Formula & Space group & System & Functional & Remark & Result & experiment \\
\hline
Mg2SnGeP4 & I-4 & Sn vacancy & r2SCAN with HSE06 band edges & further charges may be stable & zero-phonon line energy E$_{ZPL}$ for capture of an electron by the defect with charge +1 1.51 eV; relaxation energy E$_{rel}$ (electron capture, initial charge +1) 0.53 eV; luminescence band maximum for radiative capture of an electron by the defect with charge +1 0.98 eV; PL band width W(300 K) for electron capture by the +1 state 0.40 eV & - \\
KTeOF3 & P21 & (20-1) surface, ending in half a plane of F over K, Te, half a plane of F and O2F2 & DFT (r2SCAN) & - & outward relaxation of surface F atoms relative to the slab center 0.09 Å & - \\
tetragonal Sc$_{5}$RhAu$_{4}$ & P4/mmm & - & DFT (r2SCAN) & - & E$_{f}$ -0.89 eV/atom & - \\
monoclinic Cu$_{2}$RuTe$_{3}$ & Pm & - & r2SCAN+rVV10 & - & atomic volume 20.4 Å³/atom & - \\
chalcopyrite-type CuPN$_{2}$(101) covered by rutile IrO$_{2}$(110) & - & - & r2SCAN+rVV10 & - & smallest cross-interface atomic separation 1.46 Å; interfacial dipole shift 0.97 eV & - \\
monoclinic Ba$_{4}$Te$_{2}$SeS & P2/m & - & r2SCAN + SOC & - & Seebeck coefficient S of the undoped material in its most conductive direction at 900 K -436 μV K⁻¹; Seebeck coefficient α without doping (second most conductive axis, T = 900 K) -478 μV K⁻¹; zero-doping Seebeck coefficient at 900 K in the third most conductive principal direction -687 μV K⁻¹ & - \\
hexagonal Y$_{2}$Ni$_{3}$Zn & P6$_{3}$/mmc & - & DFT (r2SCAN) & - & Zn-site V$_{zz}$ -4.33 ×10²¹ V/m²; EFG asymmetry parameter η at the Zn site 0.00; magnitude of the Zn quadrupole coupling constant 12.8 MHz; highest nuclear quadrupole resonance frequency of zinc 3.84 MHz & - \\
tetragonal AgIr$_{7}$ & P4/mmm & biaxial ε$_{∥}$ = -1.5%, (110) plane & hybrid DFT (HSE06) & - & atomic volume 14.1 Å³/atom & - \\
layered LiCrO$_{2}$ & R$\bar{3}$m & alternating spin-up and spin-down (0001) planes & DFT (PBEsol) & - & atomic volume 8.7 Å³/atom & LiCrO2 (R-3m): volume = 8.76 Å³/atom (diffraction) \\
orthorhombic Ba$_{2}$AlSbSe$_{5}$ & Cmc2$_{1}$ & at T = 300 K & r2SCAN+rVV10 & - & median v$_{g}$ (heat carriers, lowest-κ direction) 1.2 km/s; median lifetime of heat-carrying phonons along the direction of lowest thermal conductivity 7.2 ps & - \\
amorphous ZnSnO3 & - & P on Sn's site, mean over sites & hybrid DFT (HSE06) & this method missed its lab check; a learned potential made the glass; only 1 of 6 sites gave a value & vertical level position in the gap measured from E$_{V}$, charge change -1 to 0 0.32 eV; E$_{C}$ − E$_{t}$, vertical transition -1 → 0 2.09 eV & - \\
cinnabar (HgS) & P3$_{2}$21 & silver dopant on a mercury site (Ag$_{Hg}$), Δμ at the growth limit of lowest defect ΔH$_{f}$ & r2SCAN+rVV10 with HSE06 band edges & - & formation energy with the Fermi level at midgap 0.37 eV & - \\
triclinic Na$_{3}$ScCl$_{6}$ & P1 & - & r2SCAN+rVV10 & - & bulk elastic modulus 23 GPa & - \\
AlB4N5 & I-4m2 & at 2.5 GPa & r2SCAN+D3(BJ)-ATM & - & calculated E$_{g}$ 3.89 eV & - \\
(1 2 $\bar{1}$)-oriented monoclinic LiYSiO$_{4}$ surface & P2$_{1}$/c & outermost layer Li, subsurface O, O, 2 O, 2 O, O, O and LiY$_{2}$Si$_{2}$, from the bulk band edges & hybrid DFT (HSE06) & - & surface IP 7.63 eV & - \\
HfCo & Cmcm & - & DFT (r2SCAN) & - & net spin moment 0.00 μB/atom & - \\